{"formula": "hexagonal Zr₂CoSi₃", "sg": "No. 194", "xc": "HSE", "volume [Å³ per atom]": 14.3}
{"formula": "triclinic Ti₄V", "sg": "No. 2", "xc": "r²SCAN", "volume [Å³ per atom]": 16.8}
{"formula": "triclinic C₃₈H₂₀N₄O₂", "sg": "No. 2", "xc": "r2SCAN+rVV10", "volume [Å³ per atom]": 9.7}
{"formula": "orthorhombic SrYRh₂In₄", "sg": "No. 38", "xc": "r²SCAN", "volume [Å³ per atom]": 22.6}
{"formula": "orthorhombic TiAlGe", "sg": "No. 63", "xc": "r²SCAN", "volume [Å³ per atom]": 15.7}
{"formula": "Na2PdH4", "sg": "I4/mmm", "xc": "r2SCANh", "volume [Å³ per atom]": 12.9}
{"formula": "tetragonal LaRh₂AsP", "sg": "No. 107", "xc": "SevenNet-0 (machine-learned potential)", "remark": "doubtful: it relaxed to a cell whose proportions differ from the given one's by over 8%", "volume [Å³ per atom]": 18.3}
{"formula": "alpha-MnMoO4-type chromium(III) vanadate", "case": "at 4.5 GPa", "xc": "PET-OMat-S+D3(BJ) (machine-learned potential)", "volume [Å³ per atom]": 11.9, "measured": "CrVO4 (C2/m) at ambient pressure: volume = 11.66 Å³/atom (293 K, diffraction)"}